DFT results

formula	space group	system	method	remark	result	measured
AgNbTeO6	P-31c	electrons	HSE06+SOC	-	highest power factor over relaxation time (300 K) 8.3 ×10¹⁰ W/(m K² s); highest power factor over relaxation time (600 K) 19 ×10¹⁰ W/(m K² s); highest power factor over relaxation time (900 K) 28 ×10¹⁰ W/(m K² s)	-
ZnMn2O4	I41/amd	-	r2SCAN	-	volume 11 Å³ per atom	volume 10.80 Å³/atom (diffraction)
Ti4AuSi4	C2/m	-	r2SCAN	-	states at Fermi level with spin-orbit coupling 0.48 per eV per atom	-
crystalline Ta3WC4 on amorphous Al2O3	-	-	r2SCAN	a learned potential made the glass	work function of the parted electrode 3.762 eV; unrelaxed work of separation 1.242 J/m²	-
thallium gallium zirconium chloride TlGaZrCl6	No. 163	-	r²SCAN+rVV10	-	energy above hull 69 meV/atom; cohesive energy 3.79 eV/atom; density 3.49 g/cm³; formation energy with spin-orbit coupling -1.631 eV/atom	-
niobium gallium carbide Nb3Ga2C	No. 213	-	r2SCAN	-	states at the Fermi level 0.26 per eV per atom	-
Rb2AmTe3O12	No. 166	-	r2SCAN	-	nearest neighbours (Te–O) 1.88 Å; nearest neighbours (Am–O) 2.19 Å; nearest neighbours (Rb–O) 3.14 Å	-
Nb6InAl intermetallic	No. 200	-	r2SCAN	-	mean Bader basin volume (Nb) 18.1 Å³; mean Bader basin volume (In) 20.8 Å³; mean Bader basin volume (Al) 14.8 Å³	-
potassium sodium bismuth chloride K2NaBiCl6	No. 14	-	r²SCAN+rVV10	-	band centre from the valence band top (filled shells, Cl 3p) -1.38 eV	-
BeO2	Pa-3	-	SevenNet-0 (machine-learned potential)	-	lowest optical phonon at the zone centre (negative if imaginary) -221.9 cm⁻¹	-
barium nickel silicide BaNi3Si2	No. 194	-	r2SCAN	-	mean Bader charge (Ba) 1.18 e; mean Bader charge (Ni) -0.45 e; mean Bader charge (Si) 0.09 e	-
CaNiF6	R-3	-	PBEsol	-	lowest optical phonon at the zone centre (negative if imaginary) 108.0 cm⁻¹; mean electronic relative permittivity 2.943; long-wavelength refractive index (mean over directions) 1.716; birefringence (extraordinary less ordinary index) 0.052	-